orthorhombic La$_2$CoO$_4$ (space group Cmce) by r2SCAN meta-GGA => mean combined spin moment of each Co atom and the polarization it induces 2.83 μ_B
C$_7$H$_6$Cl$_2$N$_2$O (space group P2$_1$/c) by r2SCAN+rVV10 => effective electron mass at 12° to the [101] direction 3.3 mₑ, m$_e$*[010] 4.2 mₑ, m$_e$* along [10−1] 5.5 mₑ
Zr5Sn3N (space group P63/mcm), (10-11) surface, ending in half a plane of ZrSn over ZrSn and ZrSn and, on the other side, ending in half a plane of ZrSn over Zr by r2SCAN meta-GGA => avg. surface energy γ$_s$ 1.62 J m-2, mean direction-averaged surface stress (tensile positive) 1.3 N/m
CsTi$_3$O$_6$ (space group Immm) by r2SCAN+rVV10 => area-weighted mean surface energy from the Wulff construction 0.68 J m-2, area fraction of the dominant facet family in the Wulff shape 37 %, Wulff shape flatness 1.97, elongation ratio of the Wulff shape 1.39, particle sphericity from the Wulff construction 0.82, formation energy E$_f$ of 5 nm NPs -3.083 eV per atom
cubic aluminum phosphide (110)/cubic gallium arsenide (110) heterostructure by r2SCAN+rVV10 with HSE06 band edges => valence band discontinuity ΔE$_v$ (positive if higher in AlP) -1.29 eV, conduction band discontinuity ΔE$_c$ (positive if higher in AlP) -0.34 eV
SrCu2Zn (space group R3m) by r2SCAN meta-GGA => abs(C$_Q$) for Zn 24.3 MHz, frequency of the uppermost Zn NQR line 7.30 MHz
CoNi$_2$Al$_2$, (001)-oriented film, about 7 Å thick, orientation given in the ordered crystal's axes, with silver in place of the outermost nickel by r2SCAN meta-GGA => mean density of states in a window of roughly ±0.2 eV centred on E$_F$ 0.301 states/eV per atom, near-E$_F$ spin polarization 33.21 %, maximum local spin moment 0.506 μ_B
palmierite-type strontium orthovanadate, Ce incorporated on the Sr sublattice (6-fold site), sublattice concentration 1/6 by DD-r2SCANH (remark: doubtful) => calculated largest energy gap near the Fermi level 3.027 eV; vs measured: undoped Sr3V2O8 (R-3m): band gap 3.45 eV (powder, 295 K, UV-visible diffuse reflectance)
In$_3$Al$_2$P$_5$(100) surface (space group C2), film thickness 4.5 Å by DFT (PBEsol) => VBM depth below vacuum 5.5 eV
BaIrAs2 (space group Cmcm) by r2SCAN meta-GGA => 450 nm reflectance 43 %, 550 nm reflectance 44 %, 633 nm reflectance 44 %, 650 nm reflectance 44 %
Sr$_5$Pd$_2$In (space group I4/mcm) by r2SCAN meta-GGA => average interband ε₂ between 800 and 2500 nm 29
AlB2-type scandium diboride (space group P6/mmm), +1.5% uniaxial deformation along [0001] by SevenNet-0 (machine-learned potential) => lowest Γ-point phonon frequency excluding acoustic modes (imaginary reported as negative) 300.0 cm⁻¹